| formula | symmetry | system | theory | remark | result | measured |
|---|---|---|---|---|---|---|
| Pt3Ga2 | P63/mmc | - | DFT (r2SCAN) | - | plasma energy 2.39 eV; RMS Fermi velocity 5.50 ×10⁵ m/s; bulk resistivity × electron mean free path 52.3 ×10⁻¹⁶ Ω m²; lowest Drude plasma frequency 2.32 eV; max. plasma freq. 2.52 eV; resistivity–mean free path product along the best axis 47.6 ×10⁻¹⁶ Ω m² | - |
| Ba1 Se1 | Pm-3m, cubic | - | r2SCAN+rVV10 | without LO-TO splitting | ω<sub>max</sub>(Γ) 87 cm-1 | Ba1 Se1 (Fm-3m): highest zone-centre phonon = 100 cm⁻¹ (infrared reflection TO mode) |
| Cs4U2V2O13 | Pmmn | - | DFT (r2SCAN) | - | a-axis electron effective mass 28 m_0 | - |
| Mn1 O2 | P4<sub>2</sub>/m, tetragonal | - | r2SCAN+U | - | valence-band separation E<sub>v1</sub> − E<sub>v2</sub> within the VBM spin channel 0.08 eV | - |
| Ag2 Cd1 Ga2 S8 Zn3 | P1, triclinic | V<sub>S</sub> center, site 1a: 0.39 0.01 0.01 | r2SCAN with HSE06 band edges | further charges may be stable | N<sub>unpaired</sub> (q = +2) 0.00; N<sub>unpaired</sub> (q = 0) 0.00; N<sub>unpaired</sub> (q = -1) 1 | - |
| F10 H1 P1 Pb2 | P-1, triclinic | (101) surface plane, Pb-terminated, with F beneath, from the bulk band edges | hybrid DFT (HSE06) | - | E<sub>vac</sub> − E<sub>VBM</sub> 8.10 eV | - |
| La5 P1 Pb3 | P6<sub>3</sub>/mcm, hexagonal | - | DFT (r2SCAN) | - | number of 5d electrons per lanthanum atom in filled states 1.9; number of 4f electrons per lanthanum atom in filled states 0.1; DOS-weighted average of E − E<sub>F</sub> over occupied La 4f states -1.20 eV; number of 6s electrons per lead atom in filled states 1.5; DOS-weighted average of E − E<sub>F</sub> over occupied Pb 6s states -8.15 eV; number of 6p electrons per lead atom in filled states 3.0 | - |
| Nd<sub>2</sub>O<sub>2</sub>S (0001) (P-3m1)/CdS (10-10) (P6<sub>3</sub>mc) | - | - | r2SCAN+rVV10 with HSE06 band edges | 4f levels left out | valence-band offset (Nd<sub>2</sub>O<sub>2</sub>S minus CdS) -0.21 eV; conduction-band offset (Nd<sub>2</sub>O<sub>2</sub>S minus CdS) 1.49 eV | - |